Measurements on TiLi2F6 (P42/mnm) find a volume of 10.64 Å³/atom (diffraction). PET-MAD-S 1.6 (machine-learned potential) predicts that TiLi$_{2}$F$_{6}$ in #162 has a volume of 10.0 Å³ per atom.
r2SCAN gives Au$_{4}$CuMg$_{3}$ in #123 a volume of 16.7 Å³ per atom.